DFT results

According to HSE06 hybrid DFT, La2Ni4GaAl3 (P-4m2) (on the lattice of La2Pt4GaAl3) has a calculated band gap of 0.00 eV.
At the HSE06 hybrid DFT level, Na2Fe(SO4)2·2H2O (P21/c) shows a calculated band gap of 4.32 eV.
At the r²SCAN0 level, CsGeO6Cl (P312, #149) (+1.6% uniaxial deformation along [11-20]) shows a calculated band gap of 5.19 eV.
At the r²SCAN+SOC level, TiTaGe2Si2 (F222) shows a calculated band gap of 0.00 eV.
At the HSE06 hybrid DFT level, HfZrNi2Sn2 (Pm, #6) shows a calculated band gap of 0.52 eV.
At the HSE06+D3(BJ) level, HfSn4S6Se4 (P3m1) (-1.5% biaxial strain in the (0001) plane) shows a calculated band gap of 0.79 eV.
According to SCC-DFTB+LJ (tight binding), C12H8O2S (C2/c, #15) has a calculated band gap of 3.58 eV.
According to HSEsol, CsCuZnTiS4 (P2, #3) has a calculated band gap of 2.01 eV.
At the r²SCAN+U+rVV10 level, CsV2Cl6 (C2/m) shows a calculated band gap of 0.00 eV.
At the DD-RSH-CAM level, germanium tetrafluoride (GeF4) (I-43m, #217) (under 3 GPa) shows a calculated band gap of 13.09 eV.
At the MS1 level, SrBi2S4 (R-3m, #166) shows a calculated band gap of 1.39 eV.
At the HSEsol level, tin(IV) fluoride (SnF4) (I4/mmm, #139) shows a calculated band gap of 5.76 eV.
At the HSE06 hybrid DFT level, the (0001) face of Pd3Zn2Al2 (R-3m, #166) (20.4 Å thick film) shows a calculated band gap of 0.00 eV.
According to AM05, HP3-silicon disulfide has a calculated band gap of 3.18 eV.
According to GW (G0W0@r²SCAN), InSbSe (Pm) has a calculated band gap of 1.60 eV.
At the r2SCAN meta-GGA level, Sr4Ca3Au2 (C2/m) shows a calculated band gap of 0.00 eV.
At the DFT-LDA level, Cs2Ca2PAs (P4mm, #99) (in the Cs2Sr2PAs lattice) shows a calculated band gap of 0.93 eV.
At the AM05 level, InGaP2 (P3m1, #156) (biaxially strained by +0.75% in the (0001) plane) shows a calculated band gap of 0.58 eV. Experimentally, unstrained Ga0.5In0.5P (alloy, F-43m) has a band gap of 1.9 eV (298 K, direct, random alloy (disordered Ga/In)).
According to HSE06 hybrid DFT, AgGaGeO4 (I-4, #82) (in the AgAlGeO4 lattice) has a calculated band gap of 2.87 eV.
According to r²SCAN+U+rVV10, Co3Si4O10Cl2 (C2/m, #12) has a calculated band gap of 2.99 eV.
At the r2SCAN meta-GGA level, LiCu3TiTe4 (P-43m, #215) shows a calculated band gap of 1.19 eV. Experiment gives it a band gap of 1.34 eV (powder, diffuse reflectance).
At the HSE06 hybrid DFT level, cobalt(II) selenide (CoSe) (Pmmn, #59) shows a calculated band gap of 0.68 eV.
At the r²SCAN+rVV10 level, AlAsSe3 (C2/m, #12) shows a calculated band gap of 1.03 eV.
According to HSE06 hybrid DFT, LiUF4 (C2/c, #15) has a calculated band gap of 2.94 eV.